According to HSE06, tetragonal CuRh$_3$ (P4/mmm) (remark: doubtful: it includes the strain energy of another functional's geometry) has a formation energy of 0.0 eV/atom. According to r²SCAN+SOC, triclinic C$_{15}$H$_{15}$ClN$_4$O$_4$ (P$\bar{1}$) has a valence spin splitting of 0.00 meV, a valence spin splitting coefficient α of 0.00 eV Å, a conduction spin splitting of 0.00 meV and a conduction spin splitting coefficient α of 0.00 eV Å. At the r²SCAN level, cubic trisodium oxybromide (Pm$\bar{3}$m) shows a density of 2.93 g/cm³, an energy above competing phases of -6 meV/atom and a cohesive energy of 3.04 eV/atom. At the r²SCAN level, orthorhombic HfLa$_2$Pt$_2$Zr (Ibam) shows an interband ε2 (0.5 eV) of 22, an interband ε2 (0.75 eV) of 17, an interband ε2 (1 eV) of 16, an interband ε2 (1.25 eV) of 19, an interband ε2 (1.5 eV) of 21 and an interband ε2 (2 eV) of 19. According to r²SCAN+rVV10, rock-salt NdTe(100) covered by cubic LaTe(100) has a work of separation of 1.15 J/m², a shortest distance across of 3.17 Å and a contact potential of -0.110 eV. According to r²SCAN+rVV10, rhombohedral In$_3$Se$_8$UY$_3$ (R$\bar{3}$m) has an electron density of states mass of 7.9 m_e, an effective density of conduction states at 300 K of 5.6e+20 per cm³, a distance to the next conduction band of its spin of 0.09 eV, a hole mass of 0.33 m_e, a hole density of states mass of 0.37 m_e and an effective density of valence states at 300 K of 5.7e+18 per cm³. At the r²SCAN+rVV10 level, tetragonal MgSe$_2$Zn (P$\bar{4}$m2) (at 300 K) shows a cubic forces at classical thermal displacements percent of harmonic of 21, a four phonon percent of heat carrying phonons scattering of 18 and a tunnelling percent of conductivity of 0.00. At the r²SCAN level, La8AuSn2 (C2/m) shows a field gradient Vzz (Sn) of 5.96 ×10²¹ V/m² and a field gradient's asymmetry (Sn) of 0.48. According to HSE06, rhombohedral Pb$_4$SSe$_2$Te (R3m) has a lowest optical phonon at the zone centre (negative if imaginary) of 15.75 cm⁻¹. According to r²SCAN, tetragonal In$_4$NiPd (I4/mcm) has a mean Bader charge (Ni) of -0.44 e, a mean Bader charge (Pd) of -0.71 e and a mean Bader charge (In) of 0.29 e. At the LDA level, orthorhombic CoMoTiW (Imm2) (on the lattice of TiNbMoCo) shows a density of states within about 0.2 eV of the Fermi level of 1.310 states/eV per atom, a mean Fermi velocity of 2.651 10⁵ m/s, a spin polarisation near the Fermi level of 1.04 % and a largest spin moment on one atom of 0.162 μB. According to HSE06, triclinic N$_4$SnSr$_4$ (P$\bar{1}$) has a computed band gap of 1.6 eV. At the HSE06 level, the ($\mathrm{Be_{B}}$–$\mathrm{C_{N}}$) defect complex in c-boron nitride shows a binding energy (positive if they attract) (Fermi level at the valence band's top) of 1.54 eV, a binding energy (positive if they attract) (Fermi level at mid-gap) of -1.49 eV, a binding energy (positive if they attract) (Fermi level at the conduction band's bottom) of -1.86 eV and a binding energy (positive if they attract) (between neutral defects) of 1.85 eV. According to r²SCAN, KNaO6At2 (R3) (remark: without LO-TO splitting) has a highest zone-center phonon frequency of 717 cm-1. At the r²SCAN level, trigonal Ba$_2$Bi$_2$Sr (P$\bar{3}$m1) shows a computed band gap of 0.5 eV. According to rVV10, a neutral $\mathrm{S_{Pt}}$ center (site 2 of 3) in monoclinic Pt$_3$SSe$_7$V (Pm) (24-atom cell) has a density of states within about 0.4 eV of the Fermi level of 0.360 states/eV per atom, a spin polarisation near the Fermi level of 42.60 %, a net spin moment of the cell of 2.669 μB and a largest spin moment on one atom of 1.301 μB. According to r²SCAN, AlB2-type BaGa$_2$ has a resistivity at 300 K (a) of 64 μΩ cm and a resistivity at 300 K (c) of 210 μΩ cm. At the r²SCAN level, orthorhombic Sn$_3$TaTi$_{12}$ (Pmmm) shows a nearest neighbours (Ti–Ti) of 2.50 Å, a nearest neighbours (Ti–Ta) of 2.83 Å and a nearest neighbours (Ti–Sn) of 2.90 Å. According to r²SCAN, the (210) surface plane of sperrylite (platinum diarsenide) (remark: may be polar) has a surface energy of 1.5 J/m2. According to Stillinger-Weber (force field), CdHg5Te6 (P31m) has a bulk modulus of 42 GPa. According to r²SCAN+rVV10, triclinic AgCl$_8$CsSb$_2$ (P$\bar{1}$) has a mean Bader basin volume (Cs) of 36.9 Å³, a mean Bader basin volume (Ag) of 23.9 Å³, a mean Bader basin volume (Sb) of 20.7 Å³ and a mean Bader basin volume (Cl) of 30.7 Å³. According to r²SCAN, monoclinic Ca$_2$Na$_3$O$_6$Rh (C2/m) has a formation energy of -2.0 eV/atom. According to r²SCAN, tetragonal CaGeRh$_2$Si (I4mm) has an interband ε2 (3 eV) of 11 and an interband ε2 (5 eV) of 5.5. At the r²SCAN+rVV10 level, tetragonal InTe$_6$Tl$_9$ (I4/m) shows a density of 8.91 g/cm³, an energy above competing phases of 6 meV/atom and a cohesive energy of 2.80 eV/atom. According to r²SCAN, trigonal S$_6$Ti$_3$V (P$\bar{3}$1c) has a log moment slope with log volume of 1.01 and a hydrostatic bulk modulus of 74.8 GPa. According to r²SCAN, tetragonal AuNb$_2$Ru (P4/mmm) has a width of hyperbolic range of 0.00 eV and a mean interband ε2 from 800 to 2500 nm of 49. At the r²SCAN level, the (110) surface plane of cubic Ca$_2$GaHg (Fm$\bar{3}$m) (remark: on (110), N next to Ca, H to Ga) shows an energy of NH3's fragments side by side in r2SCAN of -1.14 eV. At the r²SCAN level, tetragonal AgF$_6$Fr$_2$ (I4/mmm) (remark: has imaginary modes) shows a most imaginary phonon frequency of -167 cm-1, a highest phonon frequency of 625 cm-1 and a highest longitudinal phonon frequency at gamma of 625 cm-1. At the PBE0 level, NaCl-type barium oxide shows an isotropic shear modulus of 37.8 GPa, an isotropic Young's modulus of 97.2 GPa, an isotropic Poisson's ratio of 0.287, an elastic constant C11 of 127 GPa, an elastic constant C12 of 50.2 GPa and an elastic constant C13 of 50.2 GPa. In experiments on BaO (Fm-3m), the shear modulus is 35.4 GPa, the Poisson's ratio is 0.297 (isotropic average of measured elastic constants), the C11 is 125.7 GPa (single crystal, 293 K, ultrasonic) and the C12 is 48.1 GPa (single crystal, 293 K, ultrasonic). At the OFR2 level, monoclinic C$_4$HfW$_2$Zr (P2/m) (remark: doubtful: it includes the strain energy of another functional's geometry) shows a formation energy of -0.6 eV/atom. At the r²SCAN+U level, SrTi4O8 (P-1) shows an elastic constant (C45) of 0.7 GPa, an elastic constant (C46) of 1.1 GPa and an elastic constant (C56) of -6.6 GPa. At the r²SCAN level, monoclinic Mg$_2$Na$_3$S$_6$U (C2/m) shows a bulk over shear modulus of 1.66, a longitudinal sound speed of 5.00 km/s, a transverse sound speed of 2.89 km/s, a mean sound speed of 3.20 km/s, a Debye temperature of 347 K and a minimum lattice thermal conductivity of 0.79 W/(m K).